With HSE06, we obtain for Al-site Zn in wurtzite aluminum nitride in P6₃mc (remark: further charges may be stable) a zero phonon line (electron capture at charge 0) of 4.67 eV, a relaxation energy (electron capture at charge 0) of 0.63 eV, a mean phonon energy (electron capture at charge 0) of 74 meV, a lower bound on the Huang Rhys factor (electron capture at charge 0) of 8.5, a classical barrier to nonradiative capture (electron capture at charge 0) of 6.53 eV and an emission peak if radiative (electron capture at charge 0) of 4.04 eV.

With r²SCAN, we obtain for a neutral Kr interstitial in Ba-Ca compound BaCa in R-3m (supercell size: 32 atoms, chemical potential limit: Ca-rich) a formation energy of 1.75 eV.

With r²SCAN, we obtain for YPd4CuAl2 in R-3m a reflectance (450 nm) of 50 %, a reflectance (550 nm) of 53 %, a reflectance (633 nm) of 66 % and a reflectance (650 nm) of 68 %.

With BEEF-vdW, we obtain for 2-manganese tetraphosphide a calculated least direct gap of 0.57 eV. In experiments on MnP4 (monoclinic 8-layer (8L), C2/c), the band gap is 0.28 eV (single crystal, thermal gap, twice the resistivity activation energy, resistivity vs temperature).

Calculations on La₃CuSiSe₇ in P6₃ with r²SCAN yield a Frohlich binding (hole) of 40 meV and a Frohlich binding (electron) of 33 meV.

Calculations on the 119Sn Mössbauer spectrum of Y2SnTe in R-3m with r2SCAN+rVV10 yield an isomer shift against CaSnO3 or SnO2 (Sn) of 1.88 mm/s, a quadrupole splitting (Sn) of 0.01 mm/s, a field gradient Vzz (Sn) of -0.104 ×10²¹ V/m² and a field gradient's asymmetry (Sn) of 0.00.

Calculations on TlI-type tin monosulfide with r2SCAN + SOC (remark: The undoped crystal's own electrons and holes change the coefficient by 10 μV/K or more up to 10¹⁸ per cm³ at 600 K and up to 10¹⁹ at 900 K, and the second set's often at heavier doping and lower temperature too. Those values hang on the gap, and on giving electrons and holes the same relaxation time. r2SCAN usually makes a gap too narrow. HSE06 gives these bands a gap of 0.55 eV) yield a undoped conductivity over relaxation time (a, 300 K) of 0.0023 ×10¹⁸ per Ω m s, a undoped conductivity over relaxation time (a, 600 K) of 0.12 ×10¹⁸ per Ω m s, a undoped conductivity over relaxation time (a, 900 K) of 0.60 ×10¹⁸ per Ω m s, a undoped conductivity over relaxation time (b, 300 K) of 0.0039 ×10¹⁸ per Ω m s, a undoped conductivity over relaxation time (b, 600 K) of 0.23 ×10¹⁸ per Ω m s and a undoped conductivity over relaxation time (b, 900 K) of 1.2 ×10¹⁸ per Ω m s.

With PBEsol+DMFT, we obtain for Hf₂Ir₂Co₂GaAl in P-4m2 ((001) in-plane biaxial strain of -0.8%) a largest lasting moment of a d shell in the paramagnet of 0.679 μB, a largest instantaneous moment of a d shell of 1.504 μB and a mass enhancement of the quasiparticles of 2.156.

Calculations on CaCuGa in Imm2 with r²SCAN yield a permittivity at 633 nm (ε1) of -6.4 and a permittivity at 633 nm (ε2) of 18.

With BLYP, we obtain for lanthanum phosphate in P2₁/c an isotropic shear modulus of 44.1 GPa, an isotropic Young's modulus of 115 GPa, an isotropic Poisson's ratio of 0.301, an elastic constant C11 of 207 GPa, an elastic constant C12 of 66.8 GPa and an elastic constant C13 of 65.8 GPa. Experimentally, LaPO4 (P21/c) has a shear modulus of 52 GPa (monazite), a Young's modulus of 151 GPa (polycrystal) and a Poisson's ratio of 0.28 (monazite).

Calculations on Ba₂(CN₂)Cl₂ in C2/m with HSE06 yield a formation energy of -1.70 eV per atom.

With r2SCAN+rVV10 with HSE06 band edges, we obtain for indium oxide (110)/lithium triborate (100) a valence offset (film less substrate) of 1.25 eV and a conduction offset (film less substrate) of -4.57 eV.

With r²SCAN, we obtain for Tl3Tm2ScS6 in C2/m a band centre from the valence band top (filled shells, S 3p) of -2.67 eV.

Calculations on the cerium zirconium titanium nitride Ce₂ZrTiN₅ in Cmc2₁ with r²SCAN yield a formation energy of -1.73 eV per atom.

Calculations on a film of lanthanum(111) on B-terminated zirconium diboride (0001) (aluminium diboride structure) with r2SCAN+rVV10 yield a work of separation of 4.75 J/m², a work of adhesion (at most twice the metal's surface energy) of 1.70 J/m², a contact angle of 0 degrees and a spacing of 2.02 Å.

With r²SCAN, we obtain for the tantalum zinc aluminum carbide Ta₄ZnAlC₂ in P-6m2 a bulk modulus of 200 GPa.

Calculations on the Fe-Ni-Zn compound FeNi₄Zn₃ in P4/mmm ((001) in-plane biaxial strain of -1%) with PBEsol yield a lattice constant a of 2.575 Å, a lattice constant c of 13.57 Å, a density of 8.979 g/cm³, a mean distance to the nearest neighbour of 2.479 Å, a shortest distance from Ni to its first shell of neighbours of 2.454 Å and a longest distance from Ni to its first shell of neighbours of 2.575 Å.

With r²SCAN, we obtain for the Lu-Au compound LuAu₄ in I4/m an elastic constant (C11) of 163 GPa, an elastic constant (C12) of 118 GPa, an elastic constant (C13) of 122 GPa, an elastic constant (C33) of 166 GPa, an elastic constant (C44) of 57.4 GPa and an elastic constant (C66) of 44.5 GPa.

With HSE06 + SOC, we obtain for electrons in MgTiRhAl in F-43m a Seebeck coefficient at 600 K (doping 1e+18 per cm³) of -708 μV/K, a Seebeck coefficient at 600 K (doping 1e+19 per cm³) of -511 μV/K, a Seebeck coefficient at 600 K (doping 1e+20 per cm³) of -315 μV/K and a Seebeck coefficient at 600 K (doping 1e+21 per cm³) of -139 μV/K.

With r²SCAN, we obtain for the yttrium scandium antimonide YScSb in P4/nmm a shear modulus of 46.9 GPa, a Young's modulus of 116 GPa, a Poisson ratio of 0.24, a density of 5.51 g/cm³, a hydrostatic bulk modulus of 73.4 GPa and a universal anisotropy index of 0.32.

With r2SCAN+U, we obtain for ramsdellite MnO2 in Pnma a largest altermagnetic splitting of 0.23 eV, a mean altermagnetic splitting of 0.028 eV and a lead of the best altermagnetic order over the best other of 7.1 meV per magnetic atom.

Calculations on the Li-Al-Cu compound LiAl₃Cu₁₂ in Im-3m with SevenNet-l3i5 (machine-learned potential) yield a transverse speed of sound in a polycrystal of 2.169 km/s and an elastic Debye temperature of 315.2 K.

Calculations on Au2GaAl3 in P-4m2 with r²SCAN yield a calculated band gap of 0.00 eV.

With r²SCAN, we obtain for the sodium manganese neptunium selenide Na₂MnNpSe₄ in P2/m a calculated least direct gap of 0.81 eV and a calculated band gap with spin-orbit coupling of 0.69 eV.